composition	unit cell volume (lab-measured) [Å³]
Zn4P6N12S (cubic, I-43m, Z = 2)	552.2
Ag2MoO4 (Fd-3m, 56 atoms per cell, 298 K, diffraction)	809
CrFeP (Pnma, 12 atoms per cell, diffraction)	138.6
Li2CdGeS4 (Pmn21, Z = 2, 296 K, diffraction)	337.5
Ta5Si3 (I4/mcm, Z = 4, diffraction)	493.9
Al2DyGe2 (La2O3 type, P-3m1, Z = 1)	102.3
Lu7Ni2Te2 (Imm2, Z = 2, diffraction)	539.9
NaCrO2 (CsCl2I type, R-3m, hexagonal axes, Z = 3)	120.6